With r²SCAN+rVV10, we obtain for Rb2SnCl6 (Fm-3m) a ratio of bulk to shear moduli (K/G) of 1.83, a longitudinal sound velocity of 3.08 km/s, a S-wave velocity V<sub>S</sub> of 1.73 km/s, an average speed of sound of 1.93 km/s, a T<sub>D</sub> of 189 K and a minimum lattice contribution to the thermal conductivity of 0.40 W/(m K).

Calculations on the (011) surface of Ba3BiAs4 (Immm) with r²SCAN+rVV10 yield a vacuum work function of 2.89 eV.

Calculations on Pd<sub>4</sub>Al (P2<sub>1</sub>3, #198) with r2SCAN yield a heat of formation of -0.52 eV per atom.

Calculations on Y<sub>2</sub>RuAl<sub>4</sub>Ge<sub>2</sub> (I4/mmm, #139) with r2SCAN yield a shear elastic modulus of 60.4 GPa, a tensile modulus of 149 GPa, a Poisson's ratio ν of 0.24, a theoretical density of 5.11 g/cm³, an inverse volume compressibility of 94.4 GPa and an A^U of 0.02.

With optB88-vdW, we obtain for VWIr10 (Imm2) (remark: doubtful: it includes the strain energy of another functional's geometry) a heat of formation of -0.23 eV per atom.

With r²SCAN+rVV10, we obtain for Sc<sub>2</sub>SiSe<sub>5</sub> (P6<sub>3</sub>/mmc, #194) an average volume per atom of 24.8 Å³/atom.

With r²SCAN shifted to the HSE06 gap + SOC, we obtain for ZnGa<sub>2</sub>Te<sub>4</sub> (I-42m, #121) a theoretical offset of the absorption onset above the band gap of 0.26 eV, a direct absorption edge (α = 10 μm⁻¹) of 2.26 eV, a direct absorption coefficient at 589 nm of 6.0 per μm and a maximum theoretical PV efficiency for a 0.5-micrometer-thick absorber (direct absorption only) of 25.0 %.

With PET-OMat-S (machine-learned potential), we obtain for Co<sub>2</sub>Pt<sub>2</sub>PdMn<sub>2</sub>Ni (C2/m, #12) (remark: without LO-TO splitting) a highest-frequency Γ mode without LO–TO splitting of 271 cm-1.

With r²SCAN+rVV10, we obtain for AlTe<sub>2</sub> (C2/m, #12) (remark: elastically unstable) a C44 of 6.1 GPa, a C55 of 17.7 GPa, a C66 of -5.4 GPa, a C15 of -0.5 GPa, a C25 of 4.4 GPa and a C35 of -0.3 GPa.

With r²SCAN+U, we obtain for BaCrP<sub>2</sub>O<sub>7</sub> (P-1, #2) (calculated at 300 K) a cutoff frequency for 50% of the phonon heat transport of 53 cm-1 and a cutoff frequency for 90% of the phonon heat transport of 310 cm-1.

When C18H20O4 (P-1) is measured, the volume is 9.01 Å³/atom (293 K, diffraction). Calculations on C<sub>18</sub>H<sub>20</sub>O<sub>4</sub> (P-1, #2) with r²SCAN+rVV10 yield an average volume per atom of 8.3 Å³/atom.

Calculations on BiTiS<sub>3</sub> (Pnma, #62) with r²SCAN+rVV10 yield a C11 of 60.8 GPa, a C12 of 26.3 GPa, a C13 of 31.5 GPa, a C22 of 113 GPa, a C23 of 20.8 GPa and a C33 of 82.0 GPa.

Calculations on La<sub>3</sub>Ag<sub>2</sub>Al (P4/mmm, #123) with r2SCAN yield a C11 of 68.6 GPa, a C12 of 41.5 GPa, a C13 of 46.0 GPa, a C33 of 70.6 GPa, a C44 of 26.4 GPa and a C66 of 33.0 GPa.

Calculations on Fe<sub>3</sub>Ni<sub>3</sub>Al<sub>2</sub> (Pmmm, #47) with r2SCAN yield a lightness in the CIE L*a*b* color space of 77, a CIE 1976 a* coordinate of -1, a color parameter b* of 1 and a C*<sub>ab</sub> of 1.

Calculations on ottemannite Sn<sub>2</sub>S<sub>3</sub> with HSE06 + SOC yield a thermoelectric power of the undoped crystal parallel to the a axis at 600 K of 655 uV/K, a thermoelectric power of the undoped crystal parallel to the a axis at 900 K of 428 uV/K, a b-axis Seebeck coefficient α<sub>b</sub> (undoped, T = 600 K) of -415 uV/K, a b-axis Seebeck coefficient α<sub>b</sub> (undoped, T = 900 K) of -281 uV/K, a thermopower S (undoped, c direction, 600 K) of -884 uV/K and a thermopower S (undoped, c direction, 900 K) of -640 uV/K.

With r²SCAN+rVV10, we obtain for the (110) surface of Cd<sub>2</sub>Sn<sub>2</sub>Sb<sub>3</sub>P (C2, #5) (Cd termination above P) a vacuum work function of 4.90 eV.

With PBEsol, we obtain for Hf<sub>2</sub>SnN (R3m, #160) a Debye temperature from elastic constants of 343.6 K.

Calculations on the (001) surface of YAlGe (Cmcm) (ending in YGe over Al) with r2SCAN yield a vacuum work function of 3.61 eV.

Calculations on In in place of Al or Ga at the interface of AlAs on GaAs(001) (1.56×10¹⁴ per cm²) with HSE06 yield an E(Ga site, bulk GaAs) − E(main interface site) of 0.05 eV, a relative energy (Ga site in the 2nd atomic layer of GaAs vs. main interface site) of 0.02 eV, an energy on the Al site in the first atomic layer of AlAs relative to the main interface site of 0.00 eV and an E(Al site, bulk AlAs) − E(main interface site) of -0.02 eV.

With r2SCAN, we obtain for Sr<sub>2</sub>Zn<sub>3</sub>AlSn<sub>4</sub> (P-4m2, #115) an average volume of strontium atoms by Bader partitioning of 20.9 Å3, an average volume of zinc atoms by Bader partitioning of 19.7 Å3, an average volume of aluminum atoms by Bader partitioning of 15.9 Å3 and an average volume of tin atoms by Bader partitioning of 32.7 Å3.

Calculations on Co2Ti3W(PO4)6 (R3) with r²SCAN+U yield a bulk modulus K of 136 GPa.

Calculations on HgCoF2 (R-3m) with HSE06 yield a theoretical bandgap of 0.00 eV.

With r2SCAN, we obtain for ErVO4 (I41/a) an average volume of erbium atoms by Bader partitioning of 12.1 Å3, an average volume of vanadium atoms by Bader partitioning of 6.8 Å3 and an average volume of oxygen atoms by Bader partitioning of 12.5 Å3.

With r²SCAN + SOC, we obtain for CH5N5O6PbS (P-1) a magnitude of the valence-band spin splitting of 0.00 meV, a k-linear spin-splitting coefficient of the valence band of 0.00 eV Å, a spin splitting Δ<sub>CB</sub> of 0.00 meV and a conduction-band spin-splitting coefficient α of 0.00 eV Å.